Calculated properties

With r²SCAN+U, we obtain for TiNb2O5 (space group P-1) a formation energy from the elements of -2.84 eV/atom.
With r²SCAN+rVV10, we obtain for trigonal Al8Cr3Te16 (space group P-3m1) a formation energy from the elements of -0.48 eV/atom.
Calculations on triclinic K8Sr2W4ReO20(AsO4) (space group P1) with HSE06 yield a formation energy from the elements of -2.19 eV/atom.
With r²SCAN, we obtain for cubic Lu3MgN (space group Pm-3m) a formation energy from the elements of -0.81 eV/atom.
Calculations on orthorhombic V6CrNi (space group Cmmm) with r²SCAN yield a formation energy from the elements of -0.04 eV/atom.
Calculations on triclinic PbC12N4H10Br2 (space group P-1) with r²SCAN+rVV10 yield a formation energy from the elements of -0.04 eV/atom.
Calculations on a random alloy of Sr2Co0.75Ca0.25WO6 (space group P-1) with r²SCAN+U yield a formation energy from the elements of -2.73 eV/atom.
With MACE-MPA-0 (machine-learned potential), we obtain for orthorhombic CrRh5 (space group Cmmm) a formation energy from the elements of -0.09 eV/atom.
Calculations on orthorhombic BaSn2S5 (space group Pccn) with r²SCAN+rVV10, corrected for spin-orbit coupling yield a formation energy from the elements of -1.04 eV/atom.
With HSE06, we obtain for monoclinic MgZnGaS3Cl (space group Pm) a formation energy from the elements of -1.19 eV/atom.
Calculations on orthorhombic NaSrNbVO6 (space group Fdd2) with r²SCAN yield a formation energy from the elements of -2.87 eV/atom.
Calculations on Mg2Pt3Ga5 (space group Cmc21) with r²SCAN yield a formation energy from the elements of -0.61 eV/atom.
With PBEsol, we obtain for trigonal MgCu2Zn3Si2 (space group P3m1) a formation energy from the elements of 0.03 eV/atom.
With r²SCAN, we obtain for rhombohedral Sc4C3P (space group R-3m) a formation energy from the elements of -0.65 eV/atom.
With r²SCAN, we obtain for monoclinic LiSm2OsO6 (space group P2_1/c) a formation energy from the elements of -2.71 eV/atom.
Calculations on FeB-type YNi (space group Pnma) with PBE yield a formation energy from the elements of -0.45 eV/atom.
Calculations on tetragonal La5Pd2In19 (space group P4/mmm) with r²SCAN yield a formation energy from the elements of -0.58 eV/atom.
Calculations on monoclinic Ni2CoAuSe8 (space group C2/m) with optPBE-vdW (remark: doubtful: it includes the strain energy of another functional's geometry) yield a formation energy from the elements of -0.18 eV/atom.
Calculations on TaW3 (space group Fm-3m) with PET-OMAD-S (machine-learned potential) yield a formation energy from the elements of -0.07 eV/atom.
With r²SCAN, we obtain for a statistically disordered mixed crystal of IrAl0.75Mg2.25 (space group P6_3/mmc) a formation energy from the elements of -0.46 eV/atom.
With rev-vdW-DF2, we obtain for Sc5Pb3 (space group P63/mcm) a formation energy from the elements of -0.50 eV/atom. Experimentally, Sc5Pb3 (P63/mcm) has a formation enthalpy of -490 kJ/mol (by direct synthesis calorimetry).
With r²SCAN, we obtain for cubic TiVMoCo (space group F-43m) a formation energy from the elements of -0.17 eV/atom.
Calculations on a statistically disordered mixed crystal of Y1.792La0.208O3 (space group Ia-3) with r²SCAN yield a formation energy from the elements of -3.84 eV/atom.
With r²SCAN, we obtain for rhombohedral In3Al2N2As3 (space group R3m) a formation energy from the elements of -0.28 eV/atom.